{"formula": "rhombohedral Y2AsS", "sg": "R-3m, rhombohedral", "xc": "r²SCAN", "shear modulus [GPa]": 59, "Young's modulus [GPa]": 144}
{"formula": "BaCu6Sn2", "sg": "P4/mmm", "xc": "r²SCAN", "states at Fermi level with spin-orbit coupling [per eV per atom]": 0.33}
{"formula": "rutile tin dioxide", "sg": "P42/mnm, tetragonal", "xc": "r²SCAN", "electronic permittivity": 4.12, "ionic permittivity": 7.03, "refractive index": 2.03, "birefringence": 0.086, "reflectance below the gap": 0.115, "electronic polarisability [Å³ per formula unit]": 4.41, "measured": "electronic permittivity = 4.1 (approximate value), refractive index = 1.9968 (rutile, tetragonal), size of the birefringence = 0.1 (cassiterite, single crystal, natural gem)"}
{"formula": "orthorhombic CeYPdSe3", "sg": "Cmcm, orthorhombic", "xc": "r²SCAN", "largest spin moment within a sphere [μB]": 1.02}
{"formula": "tetragonal MnCo3", "sg": "I4/mmm, tetragonal", "xc": "r²SCAN", "nearest neighbours (Co–Co) [Å]": 2.53, "nearest neighbours (Mn–Co) [Å]": 2.53}
{"formula": "monoclinic Sr8InGa2", "sg": "C2/m, monoclinic", "xc": "r²SCAN", "elastic constant (C11) [GPa]": 32.5, "elastic constant (C12) [GPa]": 11.5, "elastic constant (C13) [GPa]": 9.2, "elastic constant (C22) [GPa]": 39.8, "elastic constant (C23) [GPa]": 14.1, "elastic constant (C33) [GPa]": 37.6}
{"formula": "tetragonal FeCo2PtN", "sg": "P4/mmm, tetragonal", "xc": "r²SCAN", "formation energy [eV per atom]": -0.14}
{"formula": "orthorhombic LaCo2SbN", "sg": "Cmcm, orthorhombic", "xc": "r²SCAN", "resistivity times mean free path along worst axis [×10⁻¹⁶ Ω m²]": 28.7}
{"formula": "Be2SnZn2S5", "sg": "Imm2", "xc": "GGA-PBEsol", "formation energy [eV per atom]": -0.75}
{"formula": "monoclinic Y3AlO6", "sg": "P21/c, monoclinic", "xc": "r²SCAN", "density [g/cm³]": 5.36, "energy above competing phases [meV/atom]": 109, "cohesive energy [eV/atom]": 6.95}
{"formula": "MgTiIn2", "sg": "P4/mmm", "xc": "r²SCAN", "quadrupole coupling size (Ti) [MHz]": 10.1, "highest NQR line (Ti) [MHz]": 2.17, "field gradient Vzz (In) [×10²¹ V/m²]": 8.84, "field gradient's asymmetry (In)": 0.80, "quadrupole coupling size (In) [MHz]": 165, "highest NQR line (In) [MHz]": 26.0}
{"formula": "rhombohedral As2Se3 (arsenic triselenide)", "sg": "R-3m, rhombohedral", "xc": "PET-OMAD-S+D3(BJ) (machine-learned potential)", "volume [Å³ per atom]": 21.2, "measured": "As2Se3 (P21/c): volume = 25.93 Å³/atom (diffraction)"}